PBEsol run on tetragonal SrIrNiSb2 (100) surface (P4/nmm, no. 129), film thickness 11.4 Å finished: density of states within about 0.2 eV of the Fermi level = 0.655 states/eV per atom
PBEsol run on AuCu3-type YTl3 (111) surface (Pm-3m, no. 221), film thickness 5.4 Å (remark: doubtful) finished: density of states within about 0.2 eV of the Fermi level = 0.718 states/eV per atom
HISS run on Ir2CoAl3 (P4/mmm) finished: density of states within about 0.2 eV of the Fermi level = 0.149 states/eV per atom, spin polarisation near the Fermi level = 15.16 %, largest spin moment on one atom = 1.333 μB
LDA run on orthorhombic Mg2ZrIr3 (010) surface (Cmmm, no. 65), film thickness 20.1 Å finished: density of states within about 0.2 eV of the Fermi level = 0.435 states/eV per atom
r²SCAN run on tetragonal Ti5MoCo4 (P4/mmm, no. 123), (110) plane strained biaxially by +0.75% finished: density of states within about 0.2 eV of the Fermi level = 0.999 states/eV per atom, energy relative to the unstrained cell = 1.237 meV/atom, mean in-plane stress, positive in tension = 1.881 GPa
r²SCAN run on tetragonal V4W3 (I4/mmm, no. 139), shear strain of +2.4% between the [110] and [001] directions finished: density of states within about 0.2 eV of the Fermi level = 0.985 states/eV per atom, energy relative to the unstrained cell = -0.064 meV/atom, shear stress = 0.360 GPa
HSE06 run on MnGaSi (I4/mmm), -2% biaxial strain in the (001) plane finished: density of states within about 0.2 eV of the Fermi level = 0.230 states/eV per atom, energy relative to the unstrained cell = 12.19 meV/atom, mean in-plane stress, positive in tension = -7.485 GPa
vdW-DF run on hexagonal ZrPdSn (11-20) surface (P63/mmc, no. 194), film thickness 9.3 Å finished: density of states within about 0.2 eV of the Fermi level = 0.770 states/eV per atom
vdW-DF-cx run on trigonal Hf3NbAl2 (P-3m1, no. 164) finished: density of states within about 0.2 eV of the Fermi level = 0.890 states/eV per atom
LDA run on PbHg2ZnTe4 (R3m) finished: density of states within about 0.2 eV of the Fermi level = 0.359 states/eV per atom
r²SCAN run on monoclinic Ba2MgIn3 (Cm, no. 8), +1.5% (001) biaxial strain, out-of-plane dimension fixed finished: density of states within about 0.2 eV of the Fermi level = 0.492 states/eV per atom, energy relative to the unstrained cell = 3.643 meV/atom, mean in-plane stress, positive in tension = 1.118 GPa
r2SCAN+rVV10 run on trigonal AlPbTe3 (P-31m, no. 162) finished: density of states within about 0.2 eV of the Fermi level = 0.599 states/eV per atom
SCAN run on trigonal NiRh2Al3 (P-3m1, no. 164) finished: density of states within about 0.2 eV of the Fermi level = 0.600 states/eV per atom
WC run on hexagonal MnFeGe (P63/mmc, no. 194) finished: density of states within about 0.2 eV of the Fermi level = 0.728 states/eV per atom, spin polarisation near the Fermi level = 0.21 %, largest spin moment on one atom = 2.180 μB
r²SCAN run on tetragonal Sr2Cu2NiO2Se2 (I4/mmm, no. 139) finished: density of states within about 0.2 eV of the Fermi level = 0.422 states/eV per atom, spin polarisation near the Fermi level = -43.40 %, largest spin moment on one atom = 0.958 μB; vs measured: ordered moment 1.31 μB (for Ni, 5 K, powder neutron diffraction)
HSE06 run on orthorhombic In4NSb3 (Pmm2, no. 25) finished: density of states within about 0.2 eV of the Fermi level = 0.079 states/eV per atom
PBEsol run on tetragonal Sr2CaAl3 (P4/mmm, no. 123) finished: density of states within about 0.2 eV of the Fermi level = 0.581 states/eV per atom, Drude plasma energy (mean over directions) = 4.756 eV, Drude plasma energy (in the basal plane) = 5.086 eV, Drude plasma energy (along c) = 4.018 eV, resistivity times mean free path, ρλ (mean over directions) = 14.40 10⁻¹⁶ Ω m², resistivity times mean free path, ρλ (in the basal plane) = 13.26 10⁻¹⁶ Ω m²
HSE06 run on tetragonal HfIr (P4/mmm, no. 123), same cell size and shape as NbIr finished: density of states within about 0.2 eV of the Fermi level = 0.514 states/eV per atom, mean Fermi velocity = 8.693 10⁵ m/s
r²SCAN run on hexagonal Mg3Ir2PdIn3 (P-62m, no. 189) finished: density of states within about 0.2 eV of the Fermi level = 0.394 states/eV per atom
vdW-DF-cx run on cubic Pd3Ag (111) surface (Pm-3m, no. 221), film thickness 4.5 Å (remark: doubtful) finished: density of states within about 0.2 eV of the Fermi level = 1.492 states/eV per atom
vdW-DF-cx+U run on monoclinic Y2Zn2Cu (C2/m, no. 12), same cell size and shape as La2Zn2Cu finished: density of states within about 0.2 eV of the Fermi level = 0.822 states/eV per atom
PBEsol run on orthorhombic Ir3B2 (Imma, no. 74), -1% axial strain in the [001] direction finished: density of states within about 0.2 eV of the Fermi level = 0.360 states/eV per atom, energy relative to the unstrained cell = 1.753 meV/atom, uniaxial stress, positive in tension = -4.610 GPa
HSE06+D3(BJ) run on rhombohedral Hf2TaSe6 (R-3, no. 148), +1.6% (0001) biaxial strain, out-of-plane dimension fixed finished: density of states within about 0.2 eV of the Fermi level = 0.341 states/eV per atom
r²SCAN run on Y2Au3Si (Pmm2), +1% biaxial strain in the (100) plane finished: density of states within about 0.2 eV of the Fermi level = 0.418 states/eV per atom, mean in-plane stress, positive in tension = 2.574 GPa
r2SCAN+SOC run on monoclinic ordered La2Ru2Al0.5Ga0.5 (C2, no. 5), +2.4% (100) biaxial strain, out-of-plane dimension fixed finished: density of states within about 0.2 eV of the Fermi level = 0.464 states/eV per atom
mBEEF run on cubic CoCu4In (F-43m, no. 216) (remark: doubtful: the cells may be in different spin or electronic states, so their differences needn't come from the stated change) finished: density of states within about 0.2 eV of the Fermi level = 1.011 states/eV per atom, spin polarisation near the Fermi level = -61.63 %, largest spin moment on one atom = 1.814 μB
rVV10 run on monoclinic MoTaSnS6 (Cm, no. 8) finished: density of states within about 0.2 eV of the Fermi level = 0.392 states/eV per atom
PBEsol+D3 run on trigonal TlGeP (P3m1, no. 156) finished: density of states within about 0.2 eV of the Fermi level = 0.042 states/eV per atom
PBEsol run on orthorhombic PbHg3Te4 (Amm2, no. 38) finished: density of states within about 0.2 eV of the Fermi level = 0.243 states/eV per atom
rev-vdW-DF2 run on tetragonal Mo4Cu (I4/m, no. 87) finished: density of states within about 0.2 eV of the Fermi level = 0.885 states/eV per atom
r²SCAN run on monoclinic Sc3SiSe (P21/m, no. 11) finished: density of states within about 0.2 eV of the Fermi level = 0.910 states/eV per atom
LDA run on orthorhombic BaCu4P2 (Cmmm, no. 65) finished: density of states within about 0.2 eV of the Fermi level = 0.368 states/eV per atom